Computed values

ZnHgSTe (space group Pmm2); r2SCAN; V/N: 26.8 A^3/atom
CrB-type NbB (space group Cmcm); PBEsol; V/N: 11.2 A^3/atom; vs expt.: volume 11.39 Å³/atom (diffraction)
Heusler LuPd2In; r2SCAN; V/N: 18.5 A^3/atom
Rh3Zn2Sb (space group P-3m1); PBEsol; V/N: 14.3 A^3/atom
Zr3TaC2N2 (space group R-3m), biaxially strained by +3% in the (0001) plane; PET-OMat-S (machine-learned potential); V/N: 12.6 A^3/atom
Sc7Mg2Co2 (space group Imm2); r2SCAN; V/N: 21.9 A^3/atom
Sr2AgGa2 (space group Amm2); r2SCAN; V/N: 26.7 A^3/atom
SbAl4N2As3 (space group I-4m2); HSE06; V/N: 17.7 A^3/atom